Simulation summary

| compound | space group | system | method | remark | result | observed |
|---|---|---|---|---|---|---|
| Mo2Ru | Cmme, orthorhombic | - | r²SCAN | - | D(E) averaged from about 0.2 eV below to about 0.2 eV above E_F 1.003 states/eV per atom; directionally averaged bare plasma frequency 6.469 eV; ρ_0λ averaged over transport directions 6.741 10⁻¹⁶ Ω m² | - |
| AlPd3Zn2 | P-3m1, trigonal | - | r²SCAN | - | volume 14.0 Å³ per atom | - |
| F7LaSr2 | P3m1, trigonal | - | r²SCAN | - | E above hull 46 meV atom⁻¹; E_coh 5.67 eV per atom; crystal density 5.01 g/cm3 | - |
| LiTaF6 | R-3 | (11-26) surface, ending in half a plane of F over F, half a plane of F and LiTa, from the bulk band edges | r²SCAN | - | conduction band minimum below the vacuum level 3.84 eV | - |
| In2LaSn | P4/mmm, tetragonal | - | r²SCAN | - | ħω_p (intraband, unscreened) 6.39 eV; minimum principal-axis bare plasma energy ħω_p,min 6.26 eV; lowest plasmon frequency 12.38 eV; localised surface plasmon Q factor (−ε_1/ε_2) for 633 nm light 0.84; solar absorptance α_s (opaque) 27 %; fraction of daylight transmitted by a 10-nm-thick film 23 % | - |
| melt-quenched amorphous Si0.68Mg0.32O1.68 | - | - | r²SCAN+rVV10 | a learned potential made the glass | isochoric specific heat capacity from harmonic phonons at 100 K 0.276 J g⁻¹ K⁻¹; isochoric specific heat capacity from harmonic phonons at 150 K 0.441 J g⁻¹ K⁻¹; isochoric specific heat capacity from harmonic phonons at 200 K 0.577 J g⁻¹ K⁻¹; isochoric specific heat capacity from harmonic phonons at 250 K 0.688 J g⁻¹ K⁻¹; isochoric specific heat capacity from harmonic phonons at 300 K 0.779 J g⁻¹ K⁻¹; isochoric specific heat capacity from harmonic phonons at 400 K 0.913 J g⁻¹ K⁻¹ | - |
| BiMgNi2O6 | R3 | - | r²SCAN+U | - | d ln M/d ln V 0.54; bulk modulus 161 GPa | - |
| Ba4CaO12Sn3 | Im-3m, cubic | - | r²SCAN | - | plasma energy 1.44 eV; √⟨v_F²⟩ 1.54 ×10⁵ m/s; product of resistivity and mean free path 39.1 ×10⁻¹⁶ Ω m²; degree of transport spin polarisation -100 % | - |
| MgRu2Sc3 | P4/mmm, tetragonal | - | r²SCAN | - | elastic stiffness constant C11 189 GPa; elastic stiffness constant C12 60.6 GPa; elastic stiffness constant C13 53.8 GPa; elastic stiffness constant C33 97.0 GPa; elastic stiffness constant C44 44.6 GPa; elastic stiffness constant C66 33.4 GPa | - |
| ZrNbB3 | Cmcm | - | r²SCAN | - | CIE 1976 lightness 77; a* coordinate in CIELAB color space 0.00; color parameter b* 2; CIE 1976 a,b chroma 2 | - |
| Mg5Pd6Zn | Immm, orthorhombic | - | r²SCAN | - | Pd 4d contribution to N(E_F) in states per eV per Pd atom 0.23; Zn 3d contribution to N(E_F) in states per eV per Zn atom 0.006 | - |
| FeGa2Se4 | P-42m, tetragonal | - | r²SCAN | - | conduction-band effective mass parallel to the ab plane 0.54 m0; c-axis electron effective mass 0.37 m0 | - |
| Ba2CaGa2As4 | C2/m | electrons | HSE06 + spin-orbit coupling | - | Seebeck coefficient at 900 K and a carrier concentration of 1e+18 cm⁻³ -177 μV/K; Seebeck coefficient at 900 K and a carrier concentration of 1e+19 cm⁻³ -300 μV/K; Seebeck coefficient at 900 K and a carrier concentration of 1e+20 cm⁻³ -212 μV/K; Seebeck coefficient at 900 K and a carrier concentration of 1e+21 cm⁻³ -35 μV/K | - |
| KNa2Se4V | I-42m, tetragonal | - | rSCAN | - | calculated band gap 1.20 eV | - |
| FeK2O4 | Pnma, orthorhombic | - | r²SCAN+U | - | slope of E_g versus pressure -8.4 meV/GPa; calculated band-gap deformation potential dE_g/d ln V 0.26 eV; calculated direct-gap volume deformation potential a_V 0.31 eV; d ln M/d ln V 0.07; bulk modulus 31.3 GPa | - |
| BaLa2Ni4Ga2 | C2/m | - | r²SCAN | - | Ba 5d contribution to N(E_F) in states per eV per Ba atom 0.46; La 5d contribution to N(E_F) in states per eV per La atom 0.82; La 4f contribution to N(E_F) in states per eV per La atom 0.074; Ni 3d contribution to N(E_F) in states per eV per Ni atom 0.52; Ga 4s contribution to N(E_F) in states per eV per Ga atom 0.029; Ga 4p contribution to N(E_F) in states per eV per Ga atom 0.56 | - |
| SiBr3 | R-3 | - | HSE06+BSE | - | binding energy E_b of the lowest-energy direct exciton 1.740 eV; lowest optically allowed excitonic transition energy 3.694 eV; refractive index at 589 nm including excitonic effects 1.888 | - |
| CdAlSiN3 | P21 | -1.5% biaxial strain in the (100) plane | SevenNet-0 (machine-learned potential) | - | lowest zone-center optical phonon frequency (negative if imaginary) 107.6 cm⁻¹ | - |
| GeMg6Sn2 | Immm, orthorhombic | - | r²SCAN + spin-orbit coupling | - | depth of the split-off band below the valence-band maximum 0.39 eV; spin-orbit-induced spin splitting in the valence band 0.00 meV; valence-band linear Rashba/Dresselhaus spin-splitting coefficient 0.00 eV Å; energy separation of the spin-split conduction bands 0.00 meV; spin-splitting parameter α of the conduction band 0.00 eV Å | - |
| InO5PV | P-1, triclinic | - | r²SCAN+U | - | elastic stiffness constant C24 10.4 GPa; elastic stiffness constant C25 0.2 GPa; elastic stiffness constant C26 -11.4 GPa; elastic stiffness constant C34 22.5 GPa; elastic stiffness constant C35 1.5 GPa; elastic stiffness constant C36 12.9 GPa | - |
| Br6GeHf | C2/m, monoclinic | - | r²SCAN+rVV10 | - | minimum hafnium–bromine bond distance d_min 2.59 Å; minimum germanium–bromine bond distance d_min 2.76 Å | - |
| film of F-43m CuI(110) on F-43m InAs(110), coincidence cell 2 | - | - | r²SCAN+rVV10 | - | W_sep 0.29 J m⁻²; distance between the closest film and substrate atoms 2.34 Å; interface dipole Δ 0.23 eV | - |
| V6O11 | P-1 | - | r²SCAN+U+rVV10 | - | volume 10.0 Å³ per atom | volume = 10.00 Å³/atom (diffraction) |
| Al7Ba2Mg | P-4m2, tetragonal | - | HSE06 | - | calculated band gap 0.00 eV | - |